* Nb3CrC4 in Pm-3m: HISS volume 10.6 Å³/atom
* Br3 I1 Mg1 Rb2 in Immm, orthorhombic, at 4.5 GPa: PET-MAD-S 1.6+D3(BJ) (machine-learned potential) volume 31.2 Å³/atom
* S2 Sn1 W1 in P6_3/mmc, hexagonal: r²SCAN+rVV10 volume 20.6 Å³/atom
* Mg2 O4 V1 in C2/m, monoclinic: GGA-PBEsol volume 11.3 Å³/atom
* Cl2 F1 Rb1 Sn1 in P2_1/m, monoclinic: r²SCAN+rVV10 volume 25.4 Å³/atom
* SrIn2Bi2 in P63/mmc, no spin: r²SCAN+rVV10 volume 35.6 Å³/atom
* Mo1 Ni5 in P-62m, hexagonal: PET-OMat-S (machine-learned potential) volume 11.5 Å³/atom
* 1T-NbTe2: HSE06+D3(BJ) volume 24.1 Å³/atom [measured: NbTe2 (C2/m): volume 26.20 Å³/atom (diffraction)]
* Ir5 Ta3 Ti3 W1 in Cmm2, orthorhombic, at 5 GPa: PET-OMat-S (machine-learned potential) volume 15.5 Å³/atom
* Bi1 O2 Se1 in P-1, triclinic: r²SCAN+rVV10 volume 18.0 Å³/atom
* V6InSb in Pm-3: PET-OMat-S (machine-learned potential) volume 15.2 Å³/atom
* C8H12Cl4N4S2Zn in P-1: r²SCAN+rVV10 volume 12.4 Å³/atom
* As1 Pt1 Sb1 Sr1 in P-1, triclinic: PET-OMAD-S (machine-learned potential) volume 23.9 Å³/atom
* Fe2TeO6 in P42/mnm: r²SCAN+U volume 10.8 Å³/atom [measured: volume 10.71 Å³/atom (diffraction)]
* Bi2 Ga1 O7 Ta1 in Imma, orthorhombic: r²SCAN volume 12.9 Å³/atom
* Mn2ZnAs2 in P-3m1: SCAN volume 18.3 Å³/atom [measured: volume 19.13 Å³/atom (diffraction)]